{"compound": "CrGeV", "space_group": "Pnma, No. 62", "method": "r²SCAN", "energy above hull [meV/atom]": 60, "cohesive energy [eV/atom]": 4.18, "states at Fermi level [per eV per atom]": 0.38, "unenhanced Sommerfeld coefficient [mJ/(mol K²)]": 2.70, "density [g/cm³]": 6.85}
{"compound": "Ir2Pt3", "space_group": "R-3m, No. 166", "method": "r²SCAN", "energy above hull [meV/atom]": 15, "cohesive energy [eV/atom]": 6.24, "states at Fermi level [per eV per atom]": 1.23, "unenhanced Sommerfeld coefficient [mJ/(mol K²)]": 14.55, "density [g/cm³]": 21.67, "formation energy with spin-orbit coupling [eV/atom]": 0.018}
{"compound": "Al2Ge2Ra3", "space_group": "Immm, No. 71", "method": "r²SCAN", "energy above hull [meV/atom]": 0.0, "cohesive energy [eV/atom]": 3.21, "states at Fermi level [per eV per atom]": 0.39, "unenhanced Sommerfeld coefficient [mJ/(mol K²)]": 6.37, "density [g/cm³]": 6.05, "formation energy with spin-orbit coupling [eV/atom]": -0.451}
{"compound": "Eu3OsO7", "space_group": "Cmcm", "method": "r²SCAN", "energy above hull [meV/atom]": 0.0, "cohesive energy [eV/atom]": 5.74, "states at Fermi level [per eV per atom]": 0.67, "unenhanced Sommerfeld coefficient [mJ/(mol K²)]": 17.4, "density [g/cm³]": 8.51, "formation energy with spin-orbit coupling [eV/atom]": -2.616}
{"compound": "Al2Ga2Zn", "space_group": "Ibam, No. 72", "method": "r²SCAN", "energy above hull [meV/atom]": 90, "cohesive energy [eV/atom]": 2.78, "states at Fermi level [per eV per atom]": 0.30, "unenhanced Sommerfeld coefficient [mJ/(mol K²)]": 3.55, "density [g/cm³]": 4.85}
{"compound": "Cu2MnTe4", "space_group": "Imma, No. 74", "method": "r²SCAN", "energy above hull [meV/atom]": 61, "cohesive energy [eV/atom]": 3.04, "states at Fermi level [per eV per atom]": 0.62, "unenhanced Sommerfeld coefficient [mJ/(mol K²)]": 10.29, "density [g/cm³]": 6.64, "formation energy with spin-orbit coupling [eV/atom]": -0.171}
{"compound": "CaLa5", "space_group": "P-62m", "method": "r²SCAN", "energy above hull [meV/atom]": 48, "cohesive energy [eV/atom]": 3.57, "states at Fermi level [per eV per atom]": 1.47, "unenhanced Sommerfeld coefficient [mJ/(mol K²)]": 20.76, "density [g/cm³]": 5.25}
{"compound": "Mg2PdZn", "space_group": "P4/mmm", "method": "r²SCAN", "energy above hull [meV/atom]": 45, "cohesive energy [eV/atom]": 2.67, "states at Fermi level [per eV per atom]": 0.29, "unenhanced Sommerfeld coefficient [mJ/(mol K²)]": 2.68, "density [g/cm³]": 5.56}
{"compound": "BaBi2PdPt", "space_group": "P2_1/m, No. 11", "method": "r²SCAN+rVV10", "energy above hull [meV/atom]": 23, "cohesive energy [eV/atom]": 4.27, "states at Fermi level [per eV per atom]": 0.48, "unenhanced Sommerfeld coefficient [mJ/(mol K²)]": 5.65, "density [g/cm³]": 10.94, "formation energy with spin-orbit coupling [eV/atom]": -0.629}
{"compound": "AlMnNiTi", "space_group": "F-43m, No. 216", "method": "r²SCAN", "energy above hull [meV/atom]": 78, "cohesive energy [eV/atom]": 4.43, "states at Fermi level [per eV per atom]": 0.04, "unenhanced Sommerfeld coefficient [mJ/(mol K²)]": 0.36, "density [g/cm³]": 6.30}
{"compound": "Ba6Cd2In", "space_group": "Fmmm, No. 69", "method": "r²SCAN", "energy above hull [meV/atom]": 6, "cohesive energy [eV/atom]": 2.18, "states at Fermi level [per eV per atom]": 0.83, "unenhanced Sommerfeld coefficient [mJ/(mol K²)]": 17.64, "density [g/cm³]": 4.50}
{"compound": "Ir3Si4Y2Zn", "space_group": "P-4m2, No. 115", "method": "r²SCAN", "energy above hull [meV/atom]": 64, "cohesive energy [eV/atom]": 5.93, "states at Fermi level [per eV per atom]": 0.45, "unenhanced Sommerfeld coefficient [mJ/(mol K²)]": 10.5, "density [g/cm³]": 9.24, "formation energy with spin-orbit coupling [eV/atom]": -0.949}
{"compound": "Co2ZnZr6", "space_group": "Immm, No. 71", "method": "r²SCAN", "energy above hull [meV/atom]": 75, "cohesive energy [eV/atom]": 5.15, "states at Fermi level [per eV per atom]": 0.99, "unenhanced Sommerfeld coefficient [mJ/(mol K²)]": 20.97, "density [g/cm³]": 6.92}
{"compound": "Al3Nb12Ni", "space_group": "Pmmm, No. 47", "method": "r²SCAN", "energy above hull [meV/atom]": 41, "cohesive energy [eV/atom]": 5.98, "states at Fermi level [per eV per atom]": 1.21, "unenhanced Sommerfeld coefficient [mJ/(mol K²)]": 45.6, "density [g/cm³]": 7.60}
{"compound": "Si3Yb5", "space_group": "P6_3/mcm, No. 193", "experiment": "density = 8.682 g/cm³ (X-ray), formation enthalpy = -386.4 kJ/mol (298 K, Knudsen effusion mass spectrometry and weight loss)", "method": "r²SCAN", "energy above hull [meV/atom]": 54, "cohesive energy [eV/atom]": 3.62, "states at Fermi level [per eV per atom]": 2.70, "unenhanced Sommerfeld coefficient [mJ/(mol K²)]": 50.96, "density [g/cm³]": 7.82, "formation energy with spin-orbit coupling [eV/atom]": -0.646}
{"compound": "CNb2Se", "space_group": "P6_3/mmc, No. 194", "method": "r²SCAN", "energy above hull [meV/atom]": 62, "cohesive energy [eV/atom]": 6.53, "states at Fermi level [per eV per atom]": 0.44, "unenhanced Sommerfeld coefficient [mJ/(mol K²)]": 4.16, "density [g/cm³]": 7.69}
{"compound": "RuV7", "space_group": "Im-3m, No. 229", "method": "r²SCAN", "energy above hull [meV/atom]": 15, "cohesive energy [eV/atom]": 5.06, "states at Fermi level [per eV per atom]": 1.25, "unenhanced Sommerfeld coefficient [mJ/(mol K²)]": 23.60, "density [g/cm³]": 7.21}
{"compound": "Sr2Cu4AgGe3", "space_group": "P-4m2", "method": "r²SCAN", "energy above hull [meV/atom]": 63, "cohesive energy [eV/atom]": 3.67, "states at Fermi level [per eV per atom]": 0.36, "unenhanced Sommerfeld coefficient [mJ/(mol K²)]": 8.6, "density [g/cm³]": 6.69}
{"compound": "GaAl2C", "space_group": "P63/mmc", "method": "r²SCAN", "energy above hull [meV/atom]": 80, "cohesive energy [eV/atom]": 4.46, "states at Fermi level [per eV per atom]": 0.15, "unenhanced Sommerfeld coefficient [mJ/(mol K²)]": 1.40, "density [g/cm³]": 4.22}
{"compound": "La2MgAlTe5", "space_group": "Cmc21", "method": "r²SCAN+rVV10", "energy above hull [meV/atom]": 93, "cohesive energy [eV/atom]": 4.24, "states at Fermi level [per eV per atom]": 0.25, "unenhanced Sommerfeld coefficient [mJ/(mol K²)]": 5.22, "density [g/cm³]": 5.87, "formation energy with spin-orbit coupling [eV/atom]": -1.285}
{"compound": "RhSc3Te2Zr3", "space_group": "P-62m, No. 189", "method": "r²SCAN", "energy above hull [meV/atom]": 68, "cohesive energy [eV/atom]": 5.12, "states at Fermi level [per eV per atom]": 0.83, "unenhanced Sommerfeld coefficient [mJ/(mol K²)]": 17.55, "density [g/cm³]": 6.60, "formation energy with spin-orbit coupling [eV/atom]": -0.762}
{"compound": "LaNiRhSn2", "space_group": "P4/nmm, No. 129", "method": "r²SCAN", "energy above hull [meV/atom]": 36, "cohesive energy [eV/atom]": 4.79, "states at Fermi level [per eV per atom]": 0.68, "unenhanced Sommerfeld coefficient [mJ/(mol K²)]": 8.00, "density [g/cm³]": 8.41, "formation energy with spin-orbit coupling [eV/atom]": -0.676}
{"compound": "NiPd6Pt2", "space_group": "C2/m, No. 12", "method": "r²SCAN", "energy above hull [meV/atom]": 40, "cohesive energy [eV/atom]": 4.53, "states at Fermi level [per eV per atom]": 1.22, "unenhanced Sommerfeld coefficient [mJ/(mol K²)]": 25.83, "density [g/cm³]": 13.69, "formation energy with spin-orbit coupling [eV/atom]": -0.014}
{"compound": "CrRh4Zn3", "space_group": "P4/mmm, No. 123", "method": "r²SCAN", "energy above hull [meV/atom]": 0.0, "cohesive energy [eV/atom]": 4.11, "states at Fermi level [per eV per atom]": 0.38, "unenhanced Sommerfeld coefficient [mJ/(mol K²)]": 7.12, "density [g/cm³]": 10.28}
{"compound": "Pd2CuSn4", "space_group": "R-3m", "method": "r²SCAN", "energy above hull [meV/atom]": 26, "cohesive energy [eV/atom]": 3.85, "states at Fermi level [per eV per atom]": 0.38, "unenhanced Sommerfeld coefficient [mJ/(mol K²)]": 6.30, "density [g/cm³]": 8.58, "formation energy with spin-orbit coupling [eV/atom]": -0.259}
{"compound": "carbon (C)", "space_group": "Fmmm, No. 69", "experiment": "C (P63/mmc): Sommerfeld coefficient = 0.0138 mJ/(mol K²) (below 1.2 K, from the heat capacity, on natural Madagascar graphite); C (phase not stated): cohesive energy = 170 kcal/mol (heat of sublimation), density = 2.26 g/cm³ (293 K)", "method": "r²SCAN+rVV10", "energy above hull [meV/atom]": 0.0, "cohesive energy [eV/atom]": 7.71, "states at Fermi level [per eV per atom]": 0.008, "unenhanced Sommerfeld coefficient [mJ/(mol K²)]": 0.019, "density [g/cm³]": 2.27}
{"compound": "Mg5Ag4Ga", "space_group": "P4/mmm", "method": "r²SCAN", "energy above hull [meV/atom]": 10, "cohesive energy [eV/atom]": 2.48, "states at Fermi level [per eV per atom]": 0.29, "unenhanced Sommerfeld coefficient [mJ/(mol K²)]": 6.9, "density [g/cm³]": 5.70}
{"compound": "Au3CuGe4Sr2", "space_group": "P-4m2, No. 115", "method": "r²SCAN", "energy above hull [meV/atom]": 22, "cohesive energy [eV/atom]": 3.80, "states at Fermi level [per eV per atom]": 0.35, "unenhanced Sommerfeld coefficient [mJ/(mol K²)]": 8.3, "density [g/cm³]": 8.93, "formation energy with spin-orbit coupling [eV/atom]": -0.487}
{"compound": "NiRhPtGe", "space_group": "Fmmm", "method": "r²SCAN", "energy above hull [meV/atom]": 55, "cohesive energy [eV/atom]": 5.25, "states at Fermi level [per eV per atom]": 0.47, "unenhanced Sommerfeld coefficient [mJ/(mol K²)]": 4.40, "density [g/cm³]": 13.29, "formation energy with spin-orbit coupling [eV/atom]": -0.321}
{"compound": "Ba3Rh3Sn", "space_group": "Cmcm, No. 63", "method": "r²SCAN", "energy above hull [meV/atom]": 15, "cohesive energy [eV/atom]": 4.08, "states at Fermi level [per eV per atom]": 0.60, "unenhanced Sommerfeld coefficient [mJ/(mol K²)]": 9.94, "density [g/cm³]": 7.24, "formation energy with spin-orbit coupling [eV/atom]": -0.408}
{"compound": "Nb5Te8", "space_group": "P312, No. 149", "method": "r²SCAN+rVV10", "energy above hull [meV/atom]": 20, "cohesive energy [eV/atom]": 4.68, "states at Fermi level [per eV per atom]": 0.31, "unenhanced Sommerfeld coefficient [mJ/(mol K²)]": 9.4, "density [g/cm³]": 7.35, "formation energy with spin-orbit coupling [eV/atom]": -0.528}
{"compound": "Au13In2", "space_group": "P-1, No. 2", "method": "r²SCAN", "energy above hull [meV/atom]": 33, "cohesive energy [eV/atom]": 3.33, "states at Fermi level [per eV per atom]": 0.29, "unenhanced Sommerfeld coefficient [mJ/(mol K²)]": 10.3, "density [g/cm³]": 16.42, "formation energy with spin-orbit coupling [eV/atom]": -0.040}